{"formula": "Cl1 Hg2 I1 S1", "sg": "C2/m", "xc": "r²SCAN+rVV10 shifted to the HSE06 gap", "refractive index at 589 nm (at 29° from a)": 2.40, "refractive index at 589 nm (along b)": 2.63, "refractive index at 589 nm (at 49° from c)": 2.65}
{"formula": "Ag2 Ca4 Zn1", "sg": "R-3m", "xc": "r2SCAN", "volume [Å³/atom]": 28.1}
{"formula": "Al1 Cr1 O2 Zr6", "sg": "Amm2", "xc": "HSE06", "volume [Å³/atom]": 16.7}
{"formula": "Ge1 O1 S2 Sr1", "sg": "P2_12_12_1", "case": "at 300 K", "xc": "r2SCAN", "cubic forces at classical thermal displacements percent of harmonic": 17, "four phonon percent of heat carrying phonons scattering": 9, "tunnelling percent of conductivity": 13}
{"formula": "Al1 O4 Ta1", "sg": "Cmc2_1", "xc": "PBEsol", "volume [Å³/atom]": 11.9, "experiment": "Al1 O4 Ta1 (C2/m): volume = 11.73 Å³/atom (diffraction)"}
{"formula": "Ba1 Ga2 Pd2", "sg": "C2/c", "xc": "r2SCAN", "elastic constant (C44) [GPa]": 22.8, "elastic constant (C55) [GPa]": 15.7, "elastic constant (C66) [GPa]": 14.8, "elastic constant (C15) [GPa]": 0.7, "elastic constant (C25) [GPa]": 2.2, "elastic constant (C35) [GPa]": 1.2}
{"formula": "Ca7 Hf1 N6", "sg": "Ibam", "xc": "r2SCAN", "elastic constant (C11) [GPa]": 189, "elastic constant (C12) [GPa]": 42.6, "elastic constant (C13) [GPa]": 49.9, "elastic constant (C22) [GPa]": 178, "elastic constant (C23) [GPa]": 62.8, "elastic constant (C33) [GPa]": 108}
{"formula": "Nb1 P2", "sg": "C2/m", "xc": "HSE06 + SOC", "undoped Seebeck coefficient (300 K) [μV/K]": 24, "undoped Seebeck coefficient (600 K) [μV/K]": 19, "undoped Seebeck coefficient (900 K) [μV/K]": 5}
{"formula": "Ba1 Mn1 P2 S8", "sg": "P-3", "xc": "r2SCAN", "other spins edge below the valence band top [eV]": 0.06, "other spins edge above the conduction band bottom [eV]": 0.68}
{"formula": "B1 Mn2 Pd6", "sg": "P4/mmm", "xc": "r2SCAN", "net magnetic moment [μB/atom]": 1.04}
{"formula": "F6 K1 Rb1 Te1", "sg": "P3", "xc": "r2SCAN", "mean electron effective mass [m_e]": 3.10}
{"formula": "La2 O9 W2", "sg": "P-1", "xc": "HSE06", "calculated band gap [eV]": 4.51}
{"formula": "CrN", "sg": "I4/mmm", "case": "Ni substituting for Cr, 1 in 16", "xc": "PBEsol", "density of states within about 0.4 eV of the Fermi level [states/eV per atom]": 0.763, "spin polarisation near the Fermi level [%]": 8.18, "net spin moment of the cell [μB]": 1.107, "largest spin moment on one atom [μB]": 1.992}
{"formula": "Cu1 Si2 Ta1", "sg": "P4/nmm", "xc": "r2SCAN", "elastic constant (C11) [GPa]": 315, "elastic constant (C12) [GPa]": 143, "elastic constant (C13) [GPa]": 116, "elastic constant (C33) [GPa]": 264, "elastic constant (C44) [GPa]": 129, "elastic constant (C66) [GPa]": 141}
{"formula": "La2Au3Al4Sb", "sg": "P-4m2", "xc": "r2SCAN", "interband ε2 (0.5 eV)": 64, "interband ε2 (0.75 eV)": 37, "interband ε2 (1 eV)": 33, "interband ε2 (1.25 eV)": 20, "interband ε2 (1.5 eV)": 19, "interband ε2 (2 eV)": 20}
{"formula": "Al2 H8 K1 Na1", "sg": "R-3m", "xc": "r²SCAN shifted to the HSE06 gap", "refractive index at long wavelengths": 1.64, "electronic permittivity": 2.68, "refractive index at 589 nm": 1.67, "birefringence at long wavelengths": 0.017, "birefringence at 589 nm": 0.019, "Abbe number": 29}
{"formula": "KTaO3–NaNbO3 heterointerface, (001) orientation, at the in-plane lattice constant of NaNbO3", "xc": "a dielectric-dependent hybrid + SOC", "remark": "this method failed a lab check: barrier for electrons", "electron barrier from the first layer into the second [eV]": -0.280}
{"formula": "Ba1 Fr1 S4 Ta1", "sg": "P2_1/m", "xc": "r²SCAN+rVV10", "energy above hull [meV/atom]": 0.0, "density [g/cm³]": 4.92, "formation energy with spin-orbit coupling [eV/atom]": -1.718}
{"formula": "Ba2 Ir1 O6 Zn1", "sg": "Fm-3m", "xc": "PET-OMat-S (machine-learned potential)", "remark": "not the ground state", "lowest optical phonon at the zone centre (negative if imaginary) [cm⁻¹]": 104.2}
{"formula": "Pt1 W1", "sg": "Pmma", "xc": "r2SCAN", "interband ε2 (3 eV)": 26, "interband ε2 (5 eV)": 15}
{"formula": "Cd1 Pb1 Se4 Sn2", "sg": "Pm", "case": "neutral vacancy on the Sn sublattice (site 1 of 2), 32-atom cell, from the pure elements", "xc": "MACE-MPA-0 (machine-learned potential)", "remark": "doubtful: it includes the strain energy of another functional's geometry", "formation energy [eV]": 0.63}
{"formula": "Fe1 Sn2", "sg": "I4/mcm", "xc": "r2SCAN", "volume [Å³/atom]": 19.2, "experiment": "volume = 18.92 Å³/atom (295 K, diffraction)"}
{"formula": "In1 P1", "case": "Cd–Zn defect pair (Cd_In–Zn_In)", "xc": "HSE06", "net spin moment (charge -2) [μB]": 0}
{"formula": "Ge13 P1 Rh1 Si17", "sg": "P1", "xc": "r2SCAN", "nearest neighbours (Rh–Ge) [Å]": 2.39}
{"formula": "amorphous Hf33.33O66.67", "case": "electrons trapped by the film itself", "xc": "HSE06", "remark": "this method failed its lab check; a learned potential made the glass", "standard deviation over sites of the transition level above valence band (0/-1) [eV]": 0.13, "standard deviation over sites of the transition level above valence band (-1/-2) [eV]": 0.27, "standard deviation over sites of the transition level above valence band (0/-2) [eV]": 0.13}
{"formula": "NaCa2Nb3N6", "sg": "C2/m", "xc": "r2SCAN", "formation energy [eV/atom]": -1.25}
{"formula": "Ca2 Nb1 O6 V1", "sg": "P-1", "xc": "r²SCAN+U", "energy above hull [meV/atom]": 17, "density [g/cm³]": 4.54}
{"formula": "Ce1 Cs1 Nb2 O7", "sg": "P4/mmm", "xc": "r²SCAN+U", "largest spin moment within a sphere [μB]": 0.95}
{"formula": "CaSeO4·2H2O", "sg": "C2/c", "case": "holes", "xc": "r²SCAN + SOC", "remark": "The holes are so heavy that they may hop rather than move in bands, which the calculation assumes", "Seebeck coefficient at 900 K (doping 1e+18 per cm³) [μV/K]": 876, "Seebeck coefficient at 900 K (doping 1e+19 per cm³) [μV/K]": 677, "Seebeck coefficient at 900 K (doping 1e+20 per cm³) [μV/K]": 479, "Seebeck coefficient at 900 K (doping 1e+21 per cm³) [μV/K]": 282}
{"formula": "VFe14Ge", "sg": "Cmmm", "xc": "r2SCAN", "density [g/cm³]": 7.89, "energy above competing phases [meV/atom]": 15, "cohesive energy [eV/atom]": 4.67, "states at Fermi level [per eV per atom]": 0.56}
{"formula": "N6 Pu1 Sm2 Sr3", "sg": "C2/m", "xc": "r2SCAN", "volume [Å³/atom]": 16.7}
{"formula": "Cd3 In2 S3 Se3", "sg": "R3", "xc": "HSE06", "calculated band gap [eV]": 1.86}